Computed values

| Compound | Space group | expt. | Theory | Volume per atom [A^3/atom] |
|---|---|---|---|---|
| trigonal CsHgInBr6 | P312 | - | MS-B86bl | 43 |
| orthorhombic Zn(C3H2O2N3)(HCO2) | Pca2_1 | volume = 11.68 Å³/atom (123 K, diffraction) | r2SCAN meta-GGA | 12 |
| orthorhombic CsTl3Te2 | Immm | - | r²SCAN+rVV10 | 39 |
| tetragonal BaAuZnGa2 | I-4m2 | - | r2SCAN meta-GGA | 22 |
| trigonal Ge5As2Te8 | P-3m1 | - | r²SCAN+rVV10 | 27 |
| Ni9SnSb2 | P4/mmm | - | r2SCAN meta-GGA | 13 |
| monoclinic TiWNi2Si2 | P2_1/m | - | PET-OMat-S (machine-learned potential) | 13 |
| monoclinic TlPu2F8 | C2/m | - | r²SCAN+U | 16 |